{"compound": "GePt2Sr2", "space_group": "Fdd2", "method": "r²SCAN", "real dielectric function ε_1(633 nm)": -3.1, "imaginary part of the dielectric constant at a wavelength of 633 nm": 13}
{"compound": "BaBrSe", "space_group": "Immm", "method": "optPBE-vdW", "lowest optical phonon frequency at Γ (imaginary shown as negative) [1/cm]": 43.85}
{"compound": "alpha-AlLi5O4", "system": "N on the O site, direct coordinates 0.01 0.51 0.75, Wyckoff symbol 8c", "method": "r2SCAN with HSE06 band edges", "PL FWHM (300 K, electron capture, initial charge 0) [eV]": 0.72}
{"compound": "Sc2Ni3Al5", "space_group": "Cmc21", "method": "r²SCAN", "Sc 3d partial density of states at the Fermi level per eV per Sc atom": 0.70, "Ni 3d partial density of states at the Fermi level per eV per Ni atom": 0.33, "Al 3p partial density of states at the Fermi level per eV per Al atom": 0.29}
{"compound": "SrCaMgSbP", "space_group": "Cmc21", "system": "at 600 K", "method": "r2SCAN+rVV10", "a-axis κ_ph within one 100 nm crystallite [W/mK]": 1.8, "lattice thermal conductivity along the b axis within a single 100 nm grain [W/mK]": 0.88, "phonon thermal conductivity in the c direction inside one 100 nm grain [W/mK]": 1.0}
{"compound": "C30H24N10O2", "space_group": "P-1", "method": "r2SCAN+rVV10", "m_e* at 4° from [110] [m0]": 2.5, "conduction-band effective mass along the [1−10] axis [m0]": 5.9, "effective electron mass at 2° to the ab-plane normal [m0]": 27}
{"compound": "HfSrTe3", "space_group": "C2/m", "method": "r2SCAN+rVV10", "lattice vibrational free energy at 50 K [meV/atom]": 17, "lattice vibrational free energy at 100 K [meV/atom]": 10, "lattice vibrational free energy at 200 K [meV/atom]": -20, "lattice vibrational free energy at 298 K [meV/atom]": -62, "lattice vibrational free energy at 600 K [meV/atom]": -235, "lattice vibrational free energy at 1000 K [meV/atom]": -525}
{"compound": "AuCu3Zn2", "space_group": "C2/c", "method": "r²SCAN", "ε_2^inter(3 eV)": 9.2, "ε_2^inter(5 eV)": 4.7}
{"compound": "C2H6O6S2Zn", "space_group": "Cc", "method": "r2SCAN+rVV10", "B/G": 1.86, "longitudinal elastic wave velocity (v_l) [km/s]": 3.58, "transverse sound velocity [km/s]": 2.00, "average sound velocity [km/s]": 2.23, "T_Debye [K]": 307, "minimum phonon thermal conductivity [W/mK]": 0.90}
{"compound": "Cs2Te2S", "space_group": "Pnma", "method": "r²SCAN", "crystallographic density D_x [g/cm^3]": 4.38, "energy above the lowest-energy combination of other phases [meV/atom]": 24, "cohesive energy per atom [eV per atom]": 2.72}
{"compound": "IrNi2Se6", "space_group": "C2/m", "method": "r2SCAN+rVV10", "reflectance (λ = 450 nm) [%]": 48, "reflectance (λ = 550 nm) [%]": 55, "reflectance (λ = 633 nm) [%]": 60, "reflectance (λ = 650 nm) [%]": 60}
{"compound": "Na3SbSe3", "space_group": "P213", "method": "r2SCAN+rVV10", "5s orbital population per Sb atom (occupied states)": 1.8, "band center ε_5s − E_VBM of occupied Sb states [eV]": -8.22, "5p orbital population per Sb atom (occupied states)": 2.7, "4p orbital population per Se atom (occupied states)": 4.9, "band center ε_4p − E_VBM of occupied Se states [eV]": -1.47}
{"compound": "amorphous ZrSiO4", "system": "interstitial Cu, mean over sites", "method": "HSE", "remark": "this method missed its lab check; a learned potential made the glass", "vertical transition level (+2 → +1) relative to the valence band maximum [eV]": 3.47, "vertical charge transition level below the CBM, charge +2 to +1 [eV]": 2.09, "vertical transition level (+1 → +2) relative to the valence band maximum [eV]": 0.20, "vertical charge transition level below the CBM, charge +1 to +2 [eV]": 5.37, "vertical transition level (0 → +1) relative to the valence band maximum [eV]": 3.33, "vertical charge transition level below the CBM, charge 0 to +1 [eV]": 2.23}
{"compound": "AgCl6ScTl", "space_group": "C2", "method": "r2SCAN+rVV10", "conduction-band effective mass [m0]": 11.00}
{"compound": "Ba2O6ScTa", "space_group": "P4/mmm", "method": "ωB97X", "theoretical lowest direct bandgap [eV]": 9.509, "experimental value": "Ba2O6ScTa (Fm-3m): band gap = 4.66 eV (powder, diffuse reflectance)"}
{"compound": "CdMg4O6Zn", "space_group": "C2", "method": "LDA", "remark": "doubtful: it includes the strain energy of another functional's geometry", "ΔE_f [eV per atom]": -2.46}